## Ba2HfTiO6 (Fm-3m), temperature: 300
PET-OMAD, anharmonic (SCPH), at 300 K, on a structure that the potential relaxed and DFT didn't results
volume at 300 K from SCPH with a machine-learned potential: 13.54 Å^3/atom
vibrational entropy at 300 K by SCPH in a learned potential: 236 J/(mol K)

## Sc4Mg3Cu (P4/mmm), temperature: 300
PET-MAD, anharmonic (SCPH), at 300 K, on a structure that the potential relaxed and DFT didn't results
volume at 300 K from SCPH with a machine-learned potential: 22.22 Å^3/atom
vibrational entropy at 300 K by SCPH in a learned potential: 264.8 J/(mol K)

## Ag3PSe4 (Pmn2_1), temperature: 300
PET-OMAD, anharmonic (SCPH), at 300 K, on a structure that the potential relaxed and DFT didn't results
volume at 300 K from SCPH with a machine-learned potential: 23.68 Å^3/atom
vibrational entropy at 300 K by SCPH in a learned potential: 338.4 J/(mol K)

## ScAl (Pm-3m), temperature: 300
PET-MAD, anharmonic (SCPH), at 300 K, on a structure that the potential relaxed and DFT didn't results
volume at 300 K from SCPH with a machine-learned potential: 19.46 Å^3/atom
vibrational entropy at 300 K by SCPH in a learned potential: 55.2 J/(mol K)

## ordered Mg0.5Cd0.5I2 (I-4), temperature: 300
PET-OMat, anharmonic (SCPH), at 300 K, on a structure that the potential relaxed and DFT didn't results
volume at 300 K from SCPH with a machine-learned potential: 49.72 Å^3/atom
vibrational entropy at 300 K by SCPH in a learned potential: 161.4 J/(mol K)

## Ag2SiSe3 (Cmc21), temperature: 300
PET-OMAD, anharmonic (SCPH), at 300 K, on a structure that the potential relaxed and DFT didn't results
volume at 300 K from SCPH with a machine-learned potential: 24.02 Å^3/atom
vibrational entropy at 300 K by SCPH in a learned potential: 246.6 J/(mol K)

## BaCuTeF (P4/nmm), temperature: 300
PET-MAD, anharmonic (SCPH), at 300 K, on a structure that the potential relaxed and DFT didn't results
volume at 300 K from SCPH with a machine-learned potential: 23.34 Å^3/atom
vibrational entropy at 300 K by SCPH in a learned potential: 165.6 J/(mol K)

## Cu8In6RhSnO16 (R-3m), temperature: 300
PET-OMAD, anharmonic (SCPH), at 300 K, on a structure that the potential relaxed and DFT didn't results
volume at 300 K from SCPH with a machine-learned potential: 13.52 Å^3/atom
vibrational entropy at 300 K by SCPH in a learned potential: 794 J/(mol K)

## SrSc2F8 (I-42m), temperature: 300
PET-MAD, anharmonic (SCPH), at 300 K, on a structure that the potential relaxed and DFT didn't results
volume at 300 K from SCPH with a machine-learned potential: 14.34 Å^3/atom
vibrational entropy at 300 K by SCPH in a learned potential: 279 J/(mol K)

## Tl2RhIrS4 (P-3m1), temperature: 300
PET-OMAD, anharmonic (SCPH), at 300 K, on a structure that the potential relaxed and DFT didn't results
volume at 300 K from SCPH with a machine-learned potential: 19.98 Å^3/atom
vibrational entropy at 300 K by SCPH in a learned potential: 287.2 J/(mol K)

## BaAg4Ge2 (R-3m), temperature: 300
PET-MAD, anharmonic (SCPH), at 300 K, on a structure that the potential relaxed and DFT didn't results
volume at 300 K from SCPH with a machine-learned potential: 22.45 Å^3/atom
vibrational entropy at 300 K by SCPH in a learned potential: 319.2 J/(mol K)

## BiSn4PTe4 (C2/m), temperature: 300
PET-OMat, anharmonic (SCPH), at 300 K, on a structure that the potential relaxed and DFT didn't results
volume at 300 K from SCPH with a machine-learned potential: 31.65 Å^3/atom
vibrational entropy at 300 K by SCPH in a learned potential: 502 J/(mol K)

## Ti4Rh7Si6 (Im-3m), temperature: 300
PET-MAD, anharmonic (SCPH), at 300 K, on a structure that the potential relaxed and DFT didn't results
volume at 300 K from SCPH with a machine-learned potential: 14.18 Å^3/atom
vibrational entropy at 300 K by SCPH in a learned potential: 464 J/(mol K)

## Sc2BiSe (P6_3/mmc), temperature: 300
PET-OMAD, anharmonic (SCPH), at 300 K, on a structure that the potential relaxed and DFT didn't results
volume at 300 K from SCPH with a machine-learned potential: 22.94 Å^3/atom
vibrational entropy at 300 K by SCPH in a learned potential: 143.6 J/(mol K)

## MnO (Fm-3m), temperature: 300
PET-OMat, anharmonic (SCPH), at 300 K, on a structure that the potential relaxed and DFT didn't results
volume at 300 K from SCPH with a machine-learned potential: 11.67 Å^3/atom
vibrational entropy at 300 K by SCPH in a learned potential: 46.0 J/(mol K)
measured: MnO (P63mc): volume 13.26 Å³/atom (diffraction); MnO (manganosite, Fm-3m): standard entropy 59.7 J/(mol K) (298 K)

## BeZn8As6 (Cmm2), temperature: 300
PET-MAD, anharmonic (SCPH), at 300 K, on a structure that the potential relaxed and DFT didn't results
volume at 300 K from SCPH with a machine-learned potential: 19.23 Å^3/atom
vibrational entropy at 300 K by SCPH in a learned potential: 546 J/(mol K)

## AgInS2 (R-3m), temperature: 300
PET-MAD, anharmonic (SCPH), at 300 K, on a structure that the potential relaxed and DFT didn't results
volume at 300 K from SCPH with a machine-learned potential: 20.30 Å^3/atom
vibrational entropy at 300 K by SCPH in a learned potential: 151.6 J/(mol K)
measured: volume 19.76 Å³/atom (diffraction)

## Ca2Ge (Pnma), temperature: 300
PET-OMAD, anharmonic (SCPH), at 300 K, on a structure that the potential relaxed and DFT didn't results
volume at 300 K from SCPH with a machine-learned potential: 27.30 Å^3/atom
vibrational entropy at 300 K by SCPH in a learned potential: 109.8 J/(mol K)
measured: Ca2Ge (P63mc): volume 31.39 Å³/atom (diffraction)

## L21 TbCu2In, temperature: 300
PET-OMat, anharmonic (SCPH), at 300 K, on a structure that the potential relaxed and DFT didn't results
volume at 300 K from SCPH with a machine-learned potential: 18.56 Å^3/atom
vibrational entropy at 300 K by SCPH in a learned potential: 171.6 J/(mol K)
measured: volume 18.10 Å³/atom (diffraction)

## NaIrSe2 (P-3m1), temperature: 300
PET-OMat, anharmonic (SCPH), at 300 K, on a structure that the potential relaxed and DFT didn't results
volume at 300 K from SCPH with a machine-learned potential: 21.49 Å^3/atom
vibrational entropy at 300 K by SCPH in a learned potential: 136.8 J/(mol K)